Crystal & Space group & Case & experiment & Theory & Remark & Result \\
\hline
Be4 Ni1 O5 & Pca2₁ & - & - & r2SCAN+U & - & atomic volume 7.5 A^3/atom \\
Fe1 Ge1 Mo1 O6 & P4₂nm & 600 K & - & r2SCAN+U & - & cubic anharmonicity of the forces at classical thermal amplitudes as a percentage of the harmonic term 19; 4ph percentage of the scattering rate of heat-carrying modes 7; tunnelling contribution as a percentage of thermal conductivity 15 \\
Ga2 S1 Si1 & I-42d & +2% uniaxial deformation along [100] & - & r2SCAN+D4 & - & energy difference ΔE with respect to the unstrained lattice 1.899 meV atom⁻¹; uniaxial tensile stress (negative in compression) 1.461 GPa \\
Al6Si5 & R-3c & - & - & TPSS & - & calculated Eg (direct) 1.052 eV \\
ML α-In₂Se₃ (octahedral indium down) supported on cobalt(0001) & - & - & - & r2SCAN+rVV10 & the sheet didn't stay whole & unrelaxed work of separation W_sep 2.105 J m⁻²; equilibrium interlayer distance deq 2.112 Å; contact work function 5.133 eV; sheet-induced vacuum level shift -0.632 eV \\
Nb5 Ta1 W2 & I4/mmm & - & - & r2SCAN & - & optical absorption per unit volume of a small spherical particle in water between 400 and 700 nm 12 μm²/μm³; optical absorption per unit volume of a small spherical particle in water between 700 and 1350 nm 4.9 μm²/μm³ \\
Br4 Li1 Na3 & Pm-3m & - & - & PET-OMAD-S (machine-learned potential) & - & atomic volume 24.7 A^3/atom \\
Ba2HgIrO6 & Fm-3m & - & - & r2SCAN+rVV10 & - & theoretical density 8.60 g/cm3; energy above the convex hull of competing phases 41 meV atom⁻¹; cohesive energy per atom 4.74 eV per atom \\
Pnma YF3(010) on P42/nmc ZrO2(100) & - & - & - & r2SCAN+rVV10 with HSE06 band edges & - & valence band offset ΔEv (positive if lower in ZrO₂) -2.22 eV; conduction band offset ΔEc (positive if lower in ZrO₂) 2.41 eV \\
Ba2 F10 Mg2 Mn1 & C2/m & - & - & r2SCAN+U & - & atomic volume 13.8 A^3/atom \\
Cd3Zn2S5 & Imm2 & (100) surface, 7.9 Å film & - & r2SCAN & - & surface electron affinity χ 3.92 eV \\
Ba1 Mg2 P2 & P-3m1 & Al substitutional on Mg & - & DD-RSH-CAM & - & (+/0) level relative to the valence band maximum 1.96 eV; (+/0) level's depth below the conduction band minimum 0.03 eV \\
Cu2 S1 Se3 Si1 Zn1 & Cm & - & - & r2SCAN & signs depend on the cell's orientation & electro-optic coefficient r53 0.12 pm/V; electro-optic coefficient r31 0.10 pm/V; electro-optic coefficient r62 0.08 pm/V; electro-optic coefficient r21 0.05 pm/V \\
monazite-type terbium phosphate(031) & - & - & - & r2SCAN & - & γ_surf 0.84 J m⁻² \\
glassy Ge₃₆Sb₃₁Te₃₃ & - & - & - & r2SCAN+rVV10 & a learned potential made the glass & harmonic heat capacity at 500 K 0.233 J g⁻¹ K⁻¹; harmonic heat capacity at 600 K 0.233 J g⁻¹ K⁻¹ \\
F6 Fe1 Rh1 & P-31c & - & - & r2SCAN+U & - & ⟨V_Bader⟩(Fe) 7.3 Å^3; ⟨V_Bader⟩(Rh) 11.6 Å^3; ⟨V_Bader⟩(F) 12.7 Å^3 \\
HgVCl2 & P-3m1 & - & - & r2SCAN+U+rVV10 & - & electron effective mass in the ab plane 0.18 m₀; conduction-band effective mass along c 2.9 m₀ \\
Ir1 Ni1 Sr1 Zn1 & R3m & - & - & r2SCAN & - & Sr-site Vzz -8.92 ×10²¹ V/m²; asymmetry parameter of the electric field gradient at Sr 0.00; magnitude of the Sr quadrupole coupling constant 65.8 MHz; highest-frequency Sr NQR line 11.0 MHz; Ni-site Vzz -7.48 ×10²¹ V/m²; asymmetry parameter of the electric field gradient at Ni 0.00 \\
Cu1 Ga1 Ir1 Pd1 & F-43m & - & - & r2SCAN & - & optical absorption per unit volume of a small spherical particle in water between 400 and 700 nm 17 μm²/μm³; optical absorption per unit volume of a small spherical particle in water between 700 and 1350 nm 5.4 μm²/μm³ \\
Co2 Fe4 Mn1 Pd1 & I4/mmm & - & - & r2SCAN & - & magnetic moment per atom 2.42 Bohr magnetons per atom \\
Gd1 K1 O2 & R-3m & - & - & r2SCAN & - & electron effective mass 0.80 m₀ \\
Cu1 Ge1 Mn2 Sn1 & Pmma & - & - & r2SCAN & - & D(EF) with spin-orbit interaction 0.40 per eV per atom \\
glassy O₀.₆₆₆₇Sn₀.₃₃₃₃ & - & Cl in an interstitial position, average over sites & - & HSE06 & this method failed its lab check; a learned potential made the glass & (0/-) level relative to the valence band maximum 1.73 eV; (0/-) level's depth below the conduction band minimum 0.58 eV; (+/-) level relative to the valence band maximum 2.07 eV; (+/-) level's depth below the conduction band minimum 0.24 eV \\
scandium(III) sulfide (Sc₂S₃) & Fddd & H in an interstitial position, in the growth environment that most promotes this defect & - & r2SCAN with HSE06 band edges & further charges may be stable & defect formation energy E^f for a mid-gap Fermi level 0.89 eV \\
Al₀.₉₃₃V₀.₀₆₇Sb & F-43m & substitutionally disordered alloy & - & r2SCAN+rVV10 & - & atomic volume 29.2 A^3/atom \\
Ba1 O8 P2 Pa1 & C2/c & - & - & r2SCAN & - & formation energy relative to the convex hull 0.0 meV atom⁻¹; cohesive energy per atom 6.27 eV per atom; theoretical density 5.77 g/cm3; formation energy with SOC -3.099 eV per atom \\
Hg4 Mg1 Te5 & R3m & - & - & PBEsol & - & G_VRH 13.28 GPa; polycrystalline Young's modulus (Hill) 35.93 GPa; C11 63.48 GPa; C12 32.52 GPa; C13 27.15 GPa; C33 64.57 GPa \\
Ba1 F10 Zr2 & C2/c & - & volume = 14.96 Å³/atom (diffraction) & r2SCAN & - & atomic volume 15.4 A^3/atom \\
C2 I2 O2 Re1 & R-3 & - & - & r2SCAN+rVV10 shifted to the HSE06 gap & - & n(0) 2.30; ion-clamped dielectric constant 5.28; refractive index at a wavelength of 589 nm 2.80; long-wavelength birefringence 0.075; birefringence at a wavelength of 589 nm 0.914; energy at which direct absorption first reaches 1 per micrometre 1.94 eV \\
TaGe2 & P6222 & - & - & r2SCAN & - & ε2^inter(3 eV) 27; ε2^inter(5 eV) 17 \\
Ba₂PdF₆(100)/cubic germanium telluride (100) interface & - & - & - & r2SCAN+rVV10 with HSE06 band edges & - & valence band offset ΔEv (positive if lower in GeTe) -3.03 eV; conduction band offset ΔEc (positive if lower in GeTe) 0.72 eV \\
La1 Ru2 Si2 Sr1 & P4mm & neutral Ru vacancy, 24-site supercell, all Δμ = 0 relative to the elemental phases & - & PBEsol & - & ΔEf 2.20 eV \\